DFT results

When BaHg(SeO4)2 in R-3 is calculated with r2SCAN meta-GGA, the field gradient Vzz (Ba) is -1.44 ×10²¹ V/m², the field gradient's asymmetry (Ba) is 0.00, the quadrupole coupling size (Ba) is 8.23 MHz, the highest NQR line (Ba) is 4.12 MHz, the field gradient Vzz (Se) is -0.78 ×10²¹ V/m² and the field gradient's asymmetry (Se) is 0.00.

In the lab, KHF2 (I4/mcm) shows a bulk modulus of 25.1 GPa (powder). We ran HSE06 hybrid DFT on KHF2 (potassium acid fluoride) in P63/mmc and found that its bulk modulus is 22 GPa.

We ran r2SCAN meta-GGA on La6Y5Sc in Immm and found that its mean Bader charge (La) is 0.07 e, its mean Bader charge (Y) is -0.01 e and its mean Bader charge (Sc) is -0.37 e.

When In4Bi3Sb in P-43m is calculated with r²SCAN+rVV10, the formation energy is -0.08 eV per atom.

When Rb2Pa2NpSe6 in C2/m is calculated with r²SCAN+rVV10, the electron effective mass is 1.40 electron masses.

We ran DFT (PBEsol) on Ruddlesden-Popper Ba2ZrO4 and found that its elastic constant C33 is 203.2 GPa, its elastic constant C44 is 44.44 GPa, its Poisson's ratio (Hill average) is 0.287, its longitudinal speed of sound in a polycrystal is 5.657 km/s, its transverse speed of sound in a polycrystal is 3.093 km/s and its elastic Debye temperature is 402.8 K.

We ran r2SCAN meta-GGA on Y2Zn2Te in P-6m2 and found that its bulk modulus is 68 GPa.

We ran Boltzmann equation in PET-MAD, on a structure that the potential relaxed and DFT didn't on Sc2O2Se in P-3m1 (temperature: 300) and found that its share of the lattice thermal conductivity that is tunnelling between modes at 300 K by the Boltzmann equation in a learned potential is 1.35 %, its share of the heat-carrying phonons' scattering that is by four-phonon collisions at 300 K by the Boltzmann equation in a learned potential is 5.5 %, its free path beyond which half of the heat is carried at 300 K by the Boltzmann equation in a learned potential is 24.2 nm, its lattice thermal conductivity along a at 300 K by the Boltzmann equation in a learned potential is 11.70 W/(m K), its lattice thermal conductivity along b at 300 K by the Boltzmann equation in a learned potential is 11.70 W/(m K) and its lattice thermal conductivity along c at 300 K by the Boltzmann equation in a learned potential is 9.68 W/(m K).